composition, source, volume of the unit cell [Å³]
"NaSO4 (P-1, Z = 2, 150 K, diffraction)", experimental, 151.9
"Cr2GeC (P63/mmc, 8 atoms per cell, powder XRD)", experimental, 91.56
"CaC4O7N2H14 (P-1, Z = 2, 293 K, diffraction)", experimental, 520.8
"MnC5N8H6 (Fdd2, Z = 16, 103 K, diffraction)", experimental, 3605
"Bi2Te2S (R-3m, hexagonal axes, Z = 3, diffraction)", experimental, 484.4
"Ba3La2B4O12 (Pnma, Z = 4, diffraction)", experimental, 1188
"C7H7BrN2O (P21, Z = 2, 150 K, diffraction)", experimental, 391.9
"KF (Fm-3m, 8 atoms per cell, 298 K, x-ray diffraction)", experimental, 152.3
"SrBi2O6 (P-31m, 9 atoms per cell, diffraction)", experimental, 142
"NdMo6Se8 (rhombohedral, R-3, Z = 3, hexagonal axes)", experimental, 926.6
"LaC2 (I4/mmm, 6 atoms per cell, diffraction)", experimental, 101.7
"P2CS2O2F2 (P2/c, 36 atoms per cell, 178 K, diffraction)", experimental, 663.2
"CaMg(CO3)2 (dolomite, R-3, hexagonal axes, Z = 3, ordered, untreated)", experimental, 319.9
"C14H14N12O6Zn (P-1, Z = 1, 291 K, diffraction)", experimental, 481.2
"CeC2 (C11, CaC2 type, I4/mmm, Z = 2)", experimental, 97.05
"Sr10(AsO4)6Cl2 (apatite, P63/m, Z = 1)", experimental, 653.4
"MnFe2O4 (Fd-3m, 56 atoms per cell, ceramic)", experimental, 598
"IrSb3 (skutterudite, Im-3, 32 atoms per cell)", experimental, 793.1
"Cu2ZnSnSe4 (I-4, 16 atoms per cell, powder X-ray diffraction)", experimental, 367.5
"LiMgPdGe (alloy, F-43m, 16 atoms per cell, powder X-ray diffraction)", experimental, 234.7
"ScAu (Pm-3m, 2 atoms per cell, experimental lattice constant quoted from earlier work)", experimental, 38.24
"K7SrBi2B15O30 (R32, hexagonal axes, Z = 3, 296 K, diffraction)", experimental, 2325
"Th2Al (I4/mcm, 12 atoms per cell, 83 K)", experimental, 338
"NdH3S2O9 (P21/c, Z = 4, 293 K, diffraction)", experimental, 686.3
"CaPtSi3 (tetragonal, noncentrosymmetric CeRhSi3 type, I4mm, Z = 2, 100 K, synchrotron powder XRD)", experimental, 173
"K3FeO3 (C2/m, Z = 4, diffraction)", experimental, 505.1
"PbTiO3 (tetragonal perovskite, P4mm, 5 atoms per cell, 298 K)", experimental, 63.13
"MgCd3 (D0_19, P63/mmc, Z = 2)", experimental, 169.8
"PdIn (B2, Pm-3m, 2 atoms per cell)", experimental, 34.33
"CaCu3Ti4O12 (cubic ordered perovskite, Im-3, 40 atoms per cell, 300 K, synchrotron powder XRD)", experimental, 404.6
"Sb2O3 (Pccn, 20 atoms per cell, diffraction)", experimental, 332.3
"LiMgBi (F-43m, 12 atoms per cell, 295 K, powder X-ray diffraction)", experimental, 307.5